crystal & symmetry & system & functional & remark & result & experiment \\
\hline
MnCo2 & P-3m1, no. 164 & - & r2SCAN & - & Mn 3d electron count per atom (filled states) 5.8; normalized first moment of the occupied Mn 3d projected density of states about EF -2.27 eV; Co 3d electron count per atom (filled states) 7.7; normalized first moment of the occupied Co 3d projected density of states about EF -2.89 eV & - \\
Nb2Mo2Cr6CoNi & P2/m, no. 10 & - & PBEsol & - & enthalpy of formation 0.0 eV/atom & - \\
Er3GaS6 & Cmc2_1, no. 36 & - & HSE06 & 4f levels left out & calculated Eg 3.1 eV & band gap 3.08 eV (powder, optical absorption edge) \\
Cu2RuO5 & P4mm & - & r2SCAN+rVV10 & - & average electron effective mass 1.10 m_e & - \\
GdGaGe2O7 & P2_1/c, no. 14 & - & r2SCAN & - & volume 12 Å³/atom & - \\
LaYO3 & P2_1/m, no. 11 & holes & r2SCAN + SOC & - & Seebeck coefficient at 900 K and a carrier concentration of 1e+18 cm⁻³ 831 μV K⁻¹; Seebeck coefficient at 900 K and a carrier concentration of 1e+19 cm⁻³ 632 μV K⁻¹; Seebeck coefficient at 900 K and a carrier concentration of 1e+20 cm⁻³ 434 μV K⁻¹; Seebeck coefficient at 900 K and a carrier concentration of 1e+21 cm⁻³ 236 μV K⁻¹ & - \\
SrAg(SeO3)2 & C2/c, no. 15 & - & HSE06 & - & calculated Eg 2.2 eV & - \\
Li2CaP2O7 & R32, no. 155 & - & r2SCAN & - & energy above the convex hull 58 meV/atom; cohesion energy 5.35 eV/atom; volumetric mass density 2.37 g/cm^3 & - \\
Ba2Cd2Sb3 & C2/m & - & r2SCAN+rVV10 & - & C44 31.6 GPa; C55 26.0 GPa; C66 18.9 GPa; C15 -7.8 GPa; C25 2.7 GPa; C35 -3.4 GPa & - \\
rocksalt PbTe & - & - & r2SCAN & - & volume 35 Å³/atom & volume 29.18 Å³/atom (diffraction) \\
Al2Se2S & Imm2 & electrons & r2SCAN + SOC & - & maximum power factor per unit relaxation time (PF/τ) at room temperature 7.0 ×10¹⁰ W/(m K² s); maximum power factor per unit relaxation time (PF/τ) at 600 K 23 ×10¹⁰ W/(m K² s); maximum power factor per unit relaxation time (PF/τ) at 900 K 46 ×10¹⁰ W/(m K² s) & - \\
amorphous Ga2O3-doped SnO2 (22 mol% Ga2O3) & - & - & r2SCAN+rVV10 & a learned potential made the glass & specific mass 6.19 g/cm^3 & - \\